BiFe(AsO4)2 (I-4m2) by HSE06 hybrid DFT → largest absolute integrated magnetization in any Fe atomic sphere 4.23 Bohr magnetons
Li$_{3}$Cu$_{4}$FeO$_{8}$ (C2/m, no. 12) by HSE06 hybrid DFT → largest absolute integrated magnetization in any Fe atomic sphere 4.04 Bohr magnetons, largest absolute integrated magnetization in any Cu atomic sphere 1.05 Bohr magnetons, largest absolute integrated magnetization in any O atomic sphere 0.41 Bohr magnetons
cesium hexabromotungstate(IV) (Fm-3m) by HSE06 hybrid DFT → largest absolute integrated magnetization in any W atomic sphere 1.35 Bohr magnetons
AgPbH$_{2}$Cl$_{8}$ (P$\bar{1}$, no. 2) by HSE06 hybrid DFT → largest absolute integrated magnetization in any Ag atomic sphere 0.42 Bohr magnetons, largest absolute integrated magnetization in any Cl atomic sphere 0.12 Bohr magnetons
BaMn$_{2}$CmO$_{6}$ (P4/mmm, no. 123) by HSE06 hybrid DFT → largest site-projected moment magnitude in the curium atomic spheres 6.67 Bohr magnetons, largest absolute integrated magnetization in any Mn atomic sphere 3.12 Bohr magnetons
Magnéli phase trivanadium pentoxide (P2/c, no. 13) by HSE06 hybrid DFT → largest absolute integrated magnetization in any V atomic sphere 1.53 Bohr magnetons [expt.: ordered moment 1.05 μB (for V, 1.5 K, neutron powder diffraction)]
Ca8Mn6Ti2O23 (Pmm2) by HSE06 hybrid DFT → largest absolute integrated magnetization in any Mn atomic sphere 3.13 Bohr magnetons
CaAg$_{2}$F$_{5}$ (Pbcn, no. 60) by HSE06 hybrid DFT → largest absolute integrated magnetization in any Ag atomic sphere 0.32 Bohr magnetons, largest absolute integrated magnetization in any F atomic sphere 0.13 Bohr magnetons